Calculated properties

formula	symmetry	system	theory	remark	result	experimental value
BaCaCdSe3	Cmcm	-	r2SCAN+rVV10	-	me* 0.36 mₑ	-
Cl1 La1 Se1	F4̄3m, no. 216	-	SevenNet-0+D3(BJ) (machine-learned potential)	without LO-TO splitting	ω_max(Γ) 164 cm⁻¹	-
cubic BaNbO₃	-	(110) biaxial strain, ε = -2%	rMS-RPBEl	-	near-Fermi-level density of states (DOS, window half-width ≈ 0.2 eV) 0.247 states/eV per atom; E(ε) − E(0) 11.18 meV atom⁻¹; ⟨σ∥⟩ (tension positive) -6.469 GPa	-
B4P3Sb	Amm2	-0.75% uniaxial strain along [001]	PBEsol	-	lowest ω_opt(Γ) (< 0 if imaginary) 126.6 cm⁻¹; directionally averaged lattice thermal conductivity κL at 300 K 167.1 W m-1 K-1; isotopically pure lattice thermal conductivity κ_pure at 300 K, averaged over x, y and z 190.3 W m-1 K-1	-
Sn1 Te2	P6₃mc, no. 186	-	LDA	doubtful: it includes the strain energy of another functional's geometry	enthalpy of formation -0.09 eV per atom	-
Np1 Pt3	P6₃/mmc, no. 194	-	r2SCAN	-	average QTAIM atomic volume of Np 16.6 Å^3; average QTAIM atomic volume of Pt 18.2 Å^3	-
Pb2TmSbO6	C2/c	-	r2SCAN	-	bulk modulus B0 128 GPa	-
CsSc(SeO3)2	Pnma	on the r2SCAN structure	LAK	-	calculated band-gap energy 4.84 eV	optical gap 5.2 eV (298 K, UV-vis diffuse reflectance)
Cu1 S3 Sn1 Y1	P2₁/m, no. 11	-	SevenNet-l3i5 (machine-learned potential)	-	lowest ω_opt(Γ) (< 0 if imaginary) 43.77 cm⁻¹	-
Ni2 Zn3 Zr2	C2/m, no. 12	-	r2SCAN	-	Zr 4d contribution to N(EF) in states per eV per Zr atom 1.06; Ni 3d contribution to N(EF) in states per eV per Ni atom 0.40; Zn 3d contribution to N(EF) in states per eV per Zn atom 0.014	-
tetragonal Si₃Ge(210) [diamond structure (310)]/orthorhombic GeS(100) interface	-	-	r2SCAN+rVV10 with HSE06 band edges	-	VBO (Si₃Ge − GeS) 0.48 eV; CBO (Si₃Ge − GeS) -0.38 eV	-
As2 Rh2 Sr1	I4/mmm, no. 139	-	r2SCAN	without LO-TO splitting	ω_max(Γ) 242 cm⁻¹	-
K3 Sb1 Se3	P2₁3, no. 198	-	r2SCAN+rVV10	-	K-projected mean phonon frequency 110 cm⁻¹; Sb-projected mean phonon frequency 122 cm⁻¹; Se-projected mean phonon frequency 111 cm⁻¹	-
Nb2 O6 Sc1	P4₂/mnm, no. 136	-	r2SCAN	-	bulk modulus B0 213 GPa	-
Mg1 Pd1 Pt1 Y1	F4̄3m, no. 216	-	r2SCAN	-	avg. Bader charge (Y) 1.74 e; avg. Bader charge (Mg) 1.57 e; avg. Bader charge (Pd) -1.29 e; avg. Bader charge (Pt) -2.02 e	-
Co1 Gd1 In5	P4/mmm, no. 123	-	r2SCAN	metallic, and in good metals electrons carry most of the heat	Pugh's ductility index (B/G) 1.76; longitudinal wave speed cL 3.86 km s⁻¹; shear wave velocity 2.20 km s⁻¹; mean acoustic wave velocity 2.44 km s⁻¹; Debye temperature 259 K; κph,min 0.58 W m-1 K-1	-